BaINSr (P6$_3$mc) | r2SCAN meta-GGA | volume: 29.4 Å³/atom
AcInOTe$_2$ (P4/nmm) | MACE-MPA-0 (machine-learned potential) | volume: 28.7 Å³/atom
Ag$_2$Au$_3$In (P$\bar{6}$m2) | PET-OMAD-S (machine-learned potential) | volume: 17.7 Å³/atom
CoAuIn (Imma) | r2SCAN meta-GGA | volume: 18.1 Å³/atom
As$_3$Ga$_3$In$_2$P$_2$ (R3m) | PET-OMAD-S (machine-learned potential) | volume: 23.8 Å³/atom
Bi$_4$CaO$_8$Sr (Cm) | MACE-MPA-0+D3(BJ) (machine-learned potential) | volume: 17.8 Å³/atom
BaGe$_2$Ir (R$\bar{3}$m) | optB86b-vdW+U | volume: 23.0 Å³/atom
Ag$_3$IO$_6$ (C2/m) | r2SCAN meta-GGA | volume: 14.2 Å³/atom
CdO$_2$Sr (Pnma) | r2SCAN meta-GGA | volume: 15.1 Å³/atom
rock-salt cesium bromide (Fm$\bar{3}$m) | PET-OMAD-S (machine-learned potential) | volume: 46.4 Å³/atom
AgAu (P4/mmm), periodic 3/3 multilayer | MACE-MPA-0 (machine-learned potential) | volume: 18.2 Å³/atom
S$_3$Se$_3$Sr$_2$ (P1) | r2SCAN meta-GGA | volume: 26.9 Å³/atom
Cu$_4$Ni (I4/m), (001) plane strained biaxially by -1.2% | r²SCAN+rVV10 | volume: 11.0 Å³/atom
Cu$_4$La$_5$Zn (P4/mmm) | r2SCAN meta-GGA | volume: 24.7 Å³/atom
RuSn$_2$Zr$_6$ (P$\bar{6}$2m) | r2SCAN meta-GGA | volume: 21.9 Å³/atom
Hf2CuSi3 (P-4m2) | r2SCAN meta-GGA | volume: 15.3 Å³/atom
MgPd$_2$Sr (R$\bar{3}$m) | r2SCAN meta-GGA | volume: 23.2 Å³/atom
monoclinic ScOF (P21/c) | r2SCAN meta-GGA | volume: 11.4 Å³/atom [expt.: volume = 11.46 Å³/atom (diffraction)]
Mn4Zn3Ga2 (I4/mmm) | r2SCAN meta-GGA | volume: 14.6 Å³/atom
PbTa$_2$ (I4/mmm) | MS2 | volume: 19.4 Å³/atom
C15 Cr$_2$Nb (Fd$\bar{3}$m) | PET-OMATPES (a learned potential that was trained on r²SCAN), at its own relaxed structure and not DFT's | volume: 13.9 Å³/atom [expt.: volume = 14.13 Å³/atom (diffraction)]
NbRh$_2$Ti$_3$ (P4/mmm) | r2SCAN meta-GGA | volume: 15.5 Å³/atom
Bi$_3$Ti$_2$Zn (P$\bar{4}$m2) | r2SCAN meta-GGA | volume: 22.2 Å³/atom
CoGa$_5$Lu (P4/mmm), uniaxial strain ε = -0.8% along [110] | r2SCAN meta-GGA | volume: 16.3 Å³/atom
Al$_2$CoFe$_2$RhTi$_2$ (P$\bar{4}$m2) | r2SCAN meta-GGA | volume: 12.5 Å³/atom
AcAsIrO (P4/nmm) | r2SCAN meta-GGA | volume: 19.4 Å³/atom
AlGe3N5 (P21) | r2SCAN meta-GGA | volume: 12.1 Å³/atom
orthorhombic cesium rubidium cadmium fluoride (CsRb$_2$CdF$_5$) (Immm), ε$_{biax}$ = -1.5% in the (100) plane | PET-OMat-S+D3(BJ) (machine-learned potential) | volume: 21.0 Å³/atom
AlSeF (P-1) | r²SCAN+D3(BJ) | volume: 18.9 Å³/atom
Pd2Pt5P2 (P-1) | r2SCAN meta-GGA | volume: 15.2 Å³/atom
Rh$_3$Sb (I4/mmm) | PET-OMat-S (machine-learned potential) | volume: 15.5 Å³/atom
CoTi$_5$ (P4/mmm) | DFT (PBEsol) | volume: 15.2 Å³/atom